Li7Pt4Bi4 (P-43m) / r2SCAN+rVV10, for the best-conducting or the mean polarisation (remark: above a zero of ε1 at 2.27 eV that is too damped to count) / lowest plasmon energy (best-conducting or mean polarization): 13.86 eV
monoclinic NiCuO2 (No. 12) / DFT-r2SCAN / theoretical density: 6.72 g/cm^3 / crystal binding energy relative to isolated atoms: 4.51 eV atom⁻¹
wurtzite AlN (P63mc), -1% biaxial strain in the (0001) plane / PBE+D4 / volume: 10.2 Å³ per atom; vs experiment: unstrained AlN (P63mc): volume = 10.43 Å³/atom (diffraction)
cubic Cs2SeCl6 (No. 225) / DFT-PBEsol / volume: 29.9 Å³ per atom; vs experiment: volume = 30.00 Å³/atom (diffraction)
tetragonal FePd3 (No. 123) / MACE-MPA-0 (machine-learned potential) (remark: not the ground state) / E_form: -0.10 eV atom⁻¹; vs experiment: FePd3 (Pm-3m): formation enthalpy = -63.99 kJ/mol (high-temperature direct synthesis calorimetry)
hexagonal Hf4K8Te3F18 (No. 176) / DFT-r2SCAN / magnetic moment: 0.00 μB/atom
cubic BeIrFeV (No. 216) / DFT-r2SCAN / theoretical density: 11.26 g/cm^3 / crystal binding energy relative to isolated atoms: 5.47 eV atom⁻¹ / density of states at the Fermi energy: 0.06 per eV per atom
RbLuF4 (R-3m) / DFT-HSE06 / calculated Eg: 8.86 eV